First-principles data

Compound & Symmetry & Case & Theory & Remark & Result & expt. \\
\hline
SrSc₄Ag₅ & P4/mmm & - & r²SCAN & - & modulus of elasticity in shear 28.1 GPa; tensile modulus 74.6 GPa; Poisson ratio 0.33; calculated density 6.24 g/cm³; bulk modulus of elasticity 72.0 GPa; universal anisotropy index (5G_V/GR + KV/KR − 6) 0.38 & - \\
Zr₂Rh₁₂Si₇ & P3̄ & - & r²SCAN & - & real part of the dielectric function at 633 nm -0.07; imaginary part of the dielectric constant at a wavelength of 633 nm 25 & - \\
WMo₃SSe₇ & P3m1 & at 6 GPa & PET-OMAD-S+D3(BJ) (machine-learned potential) & - & lowest ω_opt(Γ) (< 0 if imaginary) 31.33 1/cm & - \\
SrPt6B4 & P-3m1 & - & r²SCAN & - & wavelength of the reflectance dip 720 nm; reflectance R(λ_dip) 45 % & - \\
monoclinic HfO₂ & P2₁/c & pair made of an Y-for-Hf substitution and a W-for-Hf substitution & PBE0 & - & E_bind (positive if bound) for W_Hf²⁺ + Y_Hf¹⁻ -> (W_Hf–Y_Hf)¹⁺ 0.61 eV; E_bind (positive if bound) for W_Hf¹⁺ + Y_Hf¹⁻ -> (W_Hf–Y_Hf)⁰ 0.35 eV; E_bind (positive if bound) for W_Hf⁰ + Y_Hf¹⁻ -> (W_Hf–Y_Hf)¹⁻ 0.10 eV; E_bind (positive if bound) for W_Hf¹⁻ + Y_Hf¹⁻ -> (W_Hf–Y_Hf)²⁻ -0.15 eV & - \\
Sr₂Ir₂Ga₂B & C2/m & - & r²SCAN & - & σ_abs/V for a small spherical nanoparticle in water at λ = 400–700 nm 18 μm²/μm³; σ_abs/V for a small spherical nanoparticle in water at λ = 700–1350 nm 7.6 μm²/μm³ & - \\
Pt₂Cu₅ & C2/c & (001) surface, film 17.0 angstroms in thickness & GGA-PBEsol & - & average DOS within approximately ±0.2 eV of the Fermi level 0.415 states/eV per atom & - \\
Ir4Si5 & P21/m & electrons & r²SCAN+SOC & The undoped crystal's own electrons and holes change the coefficient by 10 μV/K or more up to 10²¹ per cm³ at 300 K, up to 10²¹ at 600 K and up to 10²¹ at 900 K, and the second set's often at heavier doping and lower temperature too. Those values hang on the overlap, and on giving electrons and holes the same relaxation time. HSE06 gives these bands no gap & S at carrier concentration 1e+18 cm⁻³ and T = 900 K -4 μV K⁻¹; S at carrier concentration 1e+19 cm⁻³ and T = 900 K -4 μV K⁻¹; S at carrier concentration 1e+20 cm⁻³ and T = 900 K -4 μV K⁻¹; S at carrier concentration 1e+21 cm⁻³ and T = 900 K -1 μV K⁻¹ & - \\
Ga4TeSe3 & P63mc & at 300 K & r²SCAN+rVV10 & - & median mean free path (MFP) of heat-conducting phonons 110 nm; median group velocity of heat-carrying phonons 2.0 km s⁻¹; median τph (heat carriers) 40 ps & - \\
Mg2Sc2Cu & I4/mmm & -1% uniaxial strain along [100] & r²SCAN & - & calculated density 3.254 g/cm³; average nearest-neighbor distance 2.905 angstrom; minimum distance from Mg to its nearest neighbors 3.089 angstrom; maximum distance from Mg to its first-shell neighbors 3.273 angstrom & - \\
K2PbO2 & P-1 & - & r²SCAN & - & wavenumber of the most intense infrared band 375 1/cm; maximum IR mode intensity 442 km/mol; total integrated IR intensity 1894 km/mol; wavenumber of the highest-lying longitudinal polar phonon 540 1/cm & - \\
Sc₂CdGa₂ & P4/mbm & - & SCAN & - & average DOS within approximately ±0.2 eV of the Fermi level 0.603 states/eV per atom & - \\
alpha-CsCl & Pm-3m & - & r²SCAN0 & - & volume per atom 35.2 Å³/atom & volume = 34.84 Å³/atom (diffraction) \\
chalcopyrite CdSnAs2 & I-42d & - & r²SCAN+rVV10 & - & mean vibrational frequency 142 1/cm; equivalent Debye temperature for the first phonon frequency moment 273 K; largest phonon DOS gap 12 1/cm; zero-point energy (ZPE) 26.5 meV per atom; specific heat at constant volume at 298 K 0.249 kJ/(kg K) & Debye temperature = 234.4 K (T -> 0 K) \\
monoclinic As₂Se₃ & - & - & r²SCAN+D3(BJ) & - & lowest ω_opt(Γ) (< 0 if imaginary) 19.12 1/cm & - \\
NiCoAsO₆ & P3̄1c & - & r²SCAN & - & m(Ni) 1.79 μ_B; m(Co) 0.76 μ_B; m(O) 0.21 μ_B & - \\